hafnium vanadium hydride HfVH3 in P4/nmm, #129, element: H
functional: PBEsol, harmonic
upper bound over lower bound of the lowest phononic bandgap from DFT-PBEsol (taken as 1 without a gap): 3.62
phonon zero-point energy (ZPE) with the PBEsol functional: 152.7 meV atom⁻¹
vibrational entropy at 298 K (PBEsol): 67.5 J/(mol K)
normalized first moment of the H partial phonon DOS (PBEsol): 1249 cm-1
average force constant of the H atoms from DFT-PBEsol: 93 N/m
single-axis r.m.s. vibration amplitude of hydrogen at 0 K calculated with the PBEsol functional: 0.1183 Å

Ga2PSb in P-4m2, #115
functional: DFT (PBEsol)
entropy at 298.15 K: 131.40 J/(mol K)

scheelite-type BaWO4 in I41/a, #88
functional: DFT (PBEsol)
mean coefficient of linear thermal expansion at T = 300 K: 11.99 10⁻⁶/K
Grüneisen parameter at 300 K: 1.143
Cp (300 K): 118.20 J/(mol K)
entropy at 298.15 K: 156.06 J/(mol K)
lab value: linear thermal expansion coefficient = 10.95 10⁻⁶/K (single crystal, in the basal plane, 303.15 to 1423.15 K, dilatometry), heat capacity = 133.8 J/(mol K) (298 K), standard entropy = 152 J/(mol K) (tetragonal)

intermetallic Nb5Ga4 in P63/mcm, #193
functional: a learned potential, quasi-harmonic to first order, at constant pressure, on a structure that the potential relaxed and DFT didn't
constant-pressure heat capacity at 300 K from a machine-learning potential: 211.5 J/(mol K)

scandium phosphide Sc7P3 in P63mc, #186
functional: PBEsol, quasi-harmonic to first order, at constant pressure, with the electrons' part, if any
constant-pressure heat capacity at 300 K calculated with PBEsol: 240 J/(mol K)

lithium zinc telluride Li6ZnTe4 in P63mc, #186
functional: a learned potential, harmonic, at constant volume, on a structure that the potential relaxed and DFT didn't
harmonic vibrational heat capacity at T = 298 K using a machine-learning force field (MLFF): 254 J/(mol K)

titanium molybdenum tin carbide Ti2Mo2SnC3 in P3m1, #156
functional: PBEsol, quasi-harmonic to first order, at constant pressure
constant-pressure heat capacity at 300 K calculated with PBEsol: 156.8 J/(mol K)

HfTa3C4 in Pm-3m
functional: PET-OMAD-S (machine-learned potential)
mean coefficient of linear thermal expansion at T = 300 K: 5.560 10⁻⁶/K
Grüneisen parameter at 300 K: 1.768
Cp (300 K): 148.72 J/(mol K)
entropy at 298.15 K: 171.12 J/(mol K)

zinc-blende AlP in F-43m
functional: DFT (PBEsol)
mean coefficient of linear thermal expansion at T = 300 K: 2.939 10⁻⁶/K
Grüneisen parameter at 300 K: 0.458
Cp (300 K): 41.30 J/(mol K)
entropy at 298.15 K: 42.36 J/(mol K)
lab value: linear thermal expansion coefficient = 4.5 10⁻⁶/K (zinc blende), heat capacity = 42 J/(mol K) (zincblende, 298.15 K), standard entropy = 47 J/(mol K) (zinc blende, 298 K)

BaTb2MgO5 in Immm
functional: a learned potential, quasi-harmonic to first order, at constant pressure, on a structure that the potential relaxed and DFT didn't
constant-pressure heat capacity at 300 K from a machine-learning potential: 190.8 J/(mol K)

Ca2PI in R-3m, #166
functional: DFT (PBEsol)
entropy at 298.15 K: 144.36 J/(mol K)

xenotime YPO4 in I41/amd, #141
functional: DFT (PBEsol)
mean coefficient of linear thermal expansion at T = 300 K: 4.626 10⁻⁶/K
in-plane (⊥ c) coefficient of linear thermal expansion at 300 K: 4.334 10⁻⁶/K
linear thermal expansivity along c at 300 K: 5.211 10⁻⁶/K
Grüneisen parameter at 300 K: 0.846
Cp (300 K): 100.62 J/(mol K)
entropy at 298.15 K: 93.60 J/(mol K)
lab value: linear thermal expansion coefficient = 6.2 10⁻⁶/K (zircon, 293 to 1273 K, dilatometer), linear thermal expansion coefficient = 5.9 10⁻⁶/K (zircon, along c, 293 to 793 K, high-temperature XRD), heat capacity = 99.24 J/(mol K) (298.15 K, experimental value quoted from Gavrichev et al. 2010), standard entropy = 93.84 J/(mol K) (298.15 K, experimental value quoted from Gavrichev et al. 2010)

Ga2NP in P-4m2, #115
functional: PET-OMAD-S (machine-learned potential)
entropy at 298.15 K: 89.12 J/(mol K)

thorium platinum antimonide Th3Pt3Sb4 in I-43d, #220, element: Sb
functional: r2SCAN, harmonic, at constant volume
r²SCAN-calculated harmonic lattice heat capacity Cv at 298 K: 243 J/(mol K)

barium iridium niobium oxide Ba2IrNbO6 in Fm-3m, #225
functional: PET-MAD, harmonic (on a structure that the potential relaxed and DFT didn't)
ω_upper/ω_lower of the lowest phonon gap (MLIP, 1 if none): 1.26
vibrational zero-point energy calculated with a machine learning force field: 57.5 meV atom⁻¹
vibrational entropy at 298 K by a learned potential: 228 J/(mol K)
harmonic vibrational heat capacity at T = 298 K using a machine-learning force field (MLFF): 202 J/(mol K)

LuPO4 in Cmcm, #63
functional: PBEsol, harmonic
upper bound over lower bound of the lowest phononic bandgap from DFT-PBEsol (taken as 1 without a gap): 1.08
phonon zero-point energy (ZPE) with the PBEsol functional: 86.4 meV atom⁻¹
vibrational entropy at 298 K (PBEsol): 105.6 J/(mol K)
harmonic lattice specific heat at 298 K computed with the PBEsol functional: 100.8 J/(mol K)
lab value: LuPO4 (I41/amd): standard entropy = 99.72 J/(mol K) (298.15 K, adiabatic calorimetry), heat capacity = 99.72 J/(mol K) (298.15 K, fit to adiabatic and drop calorimetry)